Laboratory data

Experiments find that C10H4Cl5NO2S (P-1, Z = 2, 294 K, diffraction) has a unit cell volume of 729.6 Å³.
Experiments find that Cs2LiGdBr6 (elpasolite (cubic K2NaAlF6 type), Fm-3m, Z = 4, powder X-ray diffraction) has a unit cell volume of 1367 Å³.
Experiment gives C16H12Cl2HgN4O2 (P-1, 37 atoms per cell, 85 K, diffraction) a unit cell volume of 416.9 Å³.
Experiments find that C3HCl2 (P21/c, Z = 4, 90 K, diffraction) has a unit cell volume of 376.3 Å³.
Experiments find that Cs2AuAuCl6 (K7_6, I4/mmm, 20 atoms per cell) has a unit cell volume of 614.2 Å³.
Experiments find that Tm2Pd2Pb (P4/mbm, 10 atoms per cell, diffraction) has a unit cell volume of 213 Å³.
Experiment gives RbW3O9 (P63/mcm, 26 atoms per cell, diffraction) a unit cell volume of 358.7 Å³.
Experiments find that PdHg (AuCu type, P4/mmm, 2 atoms per cell) has a unit cell volume of 33.9 Å³.
Experiment gives HgC2N2 (I-42d, Z = 8, diffraction) a unit cell volume of 825.7 Å³.
Experiments find that Ba(AgS)2 (P-3m1, 5 atoms per cell, X-ray diffraction) has a unit cell volume of 119.9 Å³.
Experiments find that KGeNO (Pca21, 16 atoms per cell) has a unit cell volume of 241.1 Å³.
Experiment gives CaI2 (P-3m1, 3 atoms per cell, diffraction) a unit cell volume of 121 Å³.
Experiment gives ZnPd2 (Pnma, 12 atoms per cell) a unit cell volume of 169.4 Å³.
Experiment gives MnCoP (Pnma, Z = 4, diffraction) a unit cell volume of 139.5 Å³.
Experiment gives CsYbF3 (Pm-3m, 5 atoms per cell) a unit cell volume of 97.97 Å³.
Experiments find that C13H6N2S (P-1, 44 atoms per cell, 279 K, diffraction) has a unit cell volume of 512.7 Å³.
Experiment gives CsZnPO4 (Pnma, Z = 4, diffraction) a unit cell volume of 473.9 Å³.
Experiment gives H9C6IBrNO (P21/c, Z = 4, 200 K, diffraction) a unit cell volume of 942.7 Å³.
Experiments find that C16H18Br2N2NiO2S4 (P-1, 45 atoms per cell, 293 K, diffraction) has a unit cell volume of 566.6 Å³.
Experiments find that HfB2 (AlB2 type, P6/mmm, 3 atoms per cell, polycrystal, X-ray diffraction) has a unit cell volume of 29.56 Å³.
Experiments find that Na5YMo4O16 (I41/a, Z = 4, 293 K, diffraction) has a unit cell volume of 1480 Å³.
Experiments find that Cs2Te (Pnma, 12 atoms per cell) has a unit cell volume of 652.4 Å³.
Experiment gives TaN (P6/mmm, Z = 3, diffraction) a unit cell volume of 67.86 Å³.
Experiments find that Pb (fcc, Fm-3m, 4 atoms per cell) has a unit cell volume of 118.4 Å³.